We ran r2SCAN meta-GGA on Bi4NiS7 (C2/m) and found that its volume is 24.1 A^3/atom.
We ran r2SCAN meta-GGA on Ag2SrBa8 (C2/m) and found that its volume is 56.1 A^3/atom.
We ran r2SCAN meta-GGA on MoSi2-type Al2Os and found that its volume is 13.8 A^3/atom.
Experiment gives C12H6N2O2S2 (P21/c) a volume of 11.47 Å³/atom (171 K, diffraction). We ran r2SCAN+rVV10 on C12H6N2O2S2 (P21/c) and found that its volume is 11.1 A^3/atom.
We ran PET-OMat-S (machine-learned potential) on Al3Cu2Ru (P4/mmm) and found that its volume is 13.4 A^3/atom.
We ran r2SCAN meta-GGA on Sc5GeTe4 (C2/m) and found that its volume is 24.7 A^3/atom.
When Sr2CoAuN (P4/mmm) is calculated with DFT-LDA, the volume is 19.3 A^3/atom.
When ZrCo2Ga3 (Cmcm) is calculated with r2SCAN meta-GGA, the volume is 14.6 A^3/atom.
We ran HSE12s+SOC on CuAg2Mo2 (I4mm) and found that its volume is 15.3 A^3/atom.
We ran r2SCAN meta-GGA on Pt3Er5 (P63/mcm) and found that its volume is 22.8 A^3/atom.
We ran r2SCAN+U on Mo2GaInO8 (P-3m1) and found that its volume is 16.6 A^3/atom.
When Ru2Pd2Ca2Si3Ge (C2) is calculated with DFT (PBEsol), the volume is 16.9 A^3/atom.